Simulation summary

Calculations on AgCdAlTe3 in I-42d with r²SCAN yield an epitaxial strain on silicon (001) at the optimal symmetry-conserving lattice match of 15.3 %, an in-plane strain for the best simple symmetry-conserving match to the silicon (001) substrate of 15.33 % and a misfit strain for the best simple lattice match to Si(001) of 15.3 %. With rev-vdW-DF2, we obtain for Nb2Pd3Pt3 in C222 an E_f of -0.56 eV/atom. With r²SCAN, we obtain for La2Ir2Zn3 in C2/m an E_f of -0.60 eV/atom. Calculations on divanadium carbide (V2C) in Pbcn with LAK yield a V/N of 11.0 A^3/atom. When it is measured, the volume is 10.99 Å³/atom (diffraction). Calculations on BaIrPdIn2 in P4/nmm with r²SCAN yield a number of 5p electrons per barium atom in filled states of 5.9, an occupied Ba 5p band center relative to the Fermi level of -13.48 eV, a number of 5d electrons per iridium atom in filled states of 8.4, an occupied Ir 5d band center relative to the Fermi level of -1.94 eV, a number of 4d electrons per palladium atom in filled states of 9.4 and an occupied Pd 4d band center relative to the Fermi level of -2.91 eV. Calculations on MnP-type tungsten phosphide in Pnma (+2% (010) biaxial strain) with PET-OMat-S (machine-learned potential) (remark: without LO-TO splitting) yield a highest phonon wavenumber at q = 0 (without LO–TO splitting) of 389 1/cm. Calculations on Ba2Au3In4Ge in P-4m2 with r²SCAN yield a real part of the dielectric function at 633 nm of -7.9 and an imaginary part of the dielectric function at 633 nm of 17. Calculations on Ba2Sr2La2Cu6O13 in Fmm2 with r²SCAN yield a bulk/shear modulus ratio of 2.29, a longitudinal elastic wave velocity (v_l) of 5.34 km s⁻¹, a speed of sound (transverse waves) of 2.80 km s⁻¹, a Debye velocity of 3.14 km s⁻¹, a Debye temperature (Θ_D) of 386 K and an amorphous limit of the lattice thermal conductivity of 1.0 W m⁻¹ K⁻¹. Calculations on H at an interstitial site (H_i) in silver tetracyanoborate (AgBC4N4) in P-43m with the study of a defect (r2SCAN, against HSE06's band edges) yield a defect formation energy at mid-gap under the most favorable growth conditions of 1.63 eV. With r²SCAN, we obtain for La2IrSn3 in Cm a resistivity × MFP, worst axis of 27.3 ×10⁻¹⁶ Ω m². Calculations on SrCa4Pd in Immm with r²SCAN yield a Fermi-level DOS projected onto Sr 4d orbitals (per eV per Sr atom) of 1.10, a Fermi-level DOS projected onto Ca 3d orbitals (per eV per Ca atom) of 0.53 and a Fermi-level DOS projected onto Pd 4d orbitals (per eV per Pd atom) of 0.13. Calculations on ordered Mg0.25Zn0.75Po in P-43m with PBEsol (remark: doubtful: the gap is so narrow that the bands may be crossed or inverted) yield a calculated direct band gap of 0.140 eV. Calculations on Zr2VMn3 in R-3m with r2SCAN + SOC yield a magnetocrystalline anisotropy K of -0.74 MJ/m³, a magnetic anisotropy energy (MAE) of -0.12 meV per magnetic atom and a μ₀M_spin of 0.48 T. Calculations on MgMnTe4 in P2_1/c with r²SCAN yield a mean Mn spin magnetic moment including the spin polarization it induces of 4.9 μB. Calculations on TiC (100) [Fm-3m] deposited on Nb6C5 (11-1) [C2/m] with r2SCAN+rVV10 yield a work of separation of 3.09 J/m^2, a shortest nearest-neighbor distance across the interface of 2.08 Å and a work function difference (TiC minus Nb6C5) of 0.98 eV. Calculations on Bi2NiTiO6 in P21/c with r2SCAN+U yield an EFG tensor eigenvalue V_zz for Bi of -13.6 ×10²¹ V/m², a (V_xx − V_yy)/V_zz at the Bi site of 0.29, a Bi quadrupolar coupling constant C_Q (absolute value) of 139 MHz, a highest nuclear quadrupole resonance frequency of bismuth of 23.0 MHz, an EFG tensor eigenvalue V_zz for Ni of -0.92 ×10²¹ V/m² and a (V_xx − V_yy)/V_zz at the Ni site of 0.32. With r²SCAN, we obtain for LaYPd4Al2 in P-6m2 a number of 5d electrons per lanthanum atom in filled states of 2.0, an occupied La 5d band center relative to the Fermi level of -2.43 eV, a number of 4f electrons per lanthanum atom in filled states of 0.2, an occupied La 4f band center relative to the Fermi level of -2.34 eV, a number of 4d electrons per yttrium atom in filled states of 1.9 and an occupied Y 4d band center relative to the Fermi level of -2.65 eV. Calculations on Pt2SnS6 in C2/m (at 600 K) with r2SCAN+rVV10 yield a phonon frequency below which 50% of the heat is carried for a grain size of 100 nm of 84 1/cm and a phonon frequency below which 90% of the heat is carried for a grain size of 100 nm of 138 1/cm. Calculations on a Zn vacancy defect (Vac_Zn) in Cu2ZnSiSe2S2 in C2 (growth conditions most conducive to defect formation) with r2SCAN with HSE06 band edges (remark: further charges may be stable) yield a defect formation energy E^f for a mid-gap Fermi level of 0.48 eV. Calculations on MgTi4N5 in R-3m with r²SCAN yield a compression modulus of 261 GPa. Calculations on La2Pd6Si in R-3m with r²SCAN yield a number of 3p electrons per silicon atom in filled states of 2.8 and an occupied Si 3p band center relative to the Fermi level of -3.85 eV. Calculations on Y4PdSi3 in Pmm2 with r²SCAN yield a mean Bader charge on yttrium atoms of 1.58 e, a mean Bader charge on palladium atoms of -1.82 e and a mean Bader charge on silicon atoms of -1.50 e. With r²SCAN, we obtain for Pb2RuF8 in C2/m a calculated minimum vertical gap between the valence and conduction bands of 0.86 eV and a calculated E_g^SOC of 0.81 eV. Calculations on a Ta-on-Sc antisite defect (Ta_Sc) in wolframite-type scandium tantalate in P2/c with r2SCAN with HSE06 band edges yield a double acceptor level (−/2−) above E_v of 5.46 eV and a double acceptor level (−/2−) below E_c of 0.35 eV. With r²SCAN, we obtain for YMoB4 in Pbam a bulk/shear modulus ratio of 1.11, a longitudinal elastic wave velocity (v_l) of 9.04 km s⁻¹, a speed of sound (transverse waves) of 5.79 km s⁻¹, a Debye velocity of 6.36 km s⁻¹, a Debye temperature (Θ_D) of 862 K and an amorphous limit of the lattice thermal conductivity of 2.4 W m⁻¹ K⁻¹. Calculations on titanic sulfate (Ti(SO4)2) in R3 with r2SCAN shifted to the HSE06 gap yield a zero-frequency electronic refractive index of 1.83, an ε_∞ of 3.33, a refractive index n (λ = 589 nm) of 1.89, a zero-frequency electronic birefringence Δn(0) of 0.004, an optical anisotropy Δn (589 nm) of 0.003 and a V-number of 16. Calculations on NdB6 (111) [Pm-3m] on top of CaSb2O6 (11-20) [P-31m] with r2SCAN+rVV10 with HSE06 band edges (remark: this method failed a lab check: a barrier's change between two metals on one substrate; 4f levels left out) yield an electron barrier height of 0.78 eV and a hole barrier height of 4.02 eV. With r²SCAN, we obtain for Y10CoAl3 in P6_3/mmc a log-log slope of magnetic moment versus volume of 8.65 and a K of 50.0 GPa. With r2SCAN+rVV10, we obtain for GaGe2Bi in I-42d a C11 of 84.1 GPa, a C12 of 40.6 GPa, a C13 of 40.1 GPa, a C33 of 86.4 GPa, a C44 of 39.0 GPa and a C66 of 38.9 GPa. With r2SCAN+rVV10, we obtain for Y2MnBBi in P2/c an E_f of -0.62 eV/atom. Calculations on a neutral Cl vacancy defect (Vac_Cl) in Cs2PbCl2At2 in I4/mmm (supercell of 35 atoms) with r²SCAN yield an avg. 1NN radial relaxation around the defect (+ outward, − inward) of -0.537 Å and a maximum atomic displacement in the host lattice of 0.537 Å. Calculations on Sr2Ga in C2/m with optB86b-vdW yield a net magnetic moment μ of 0.00 μ_B/atom.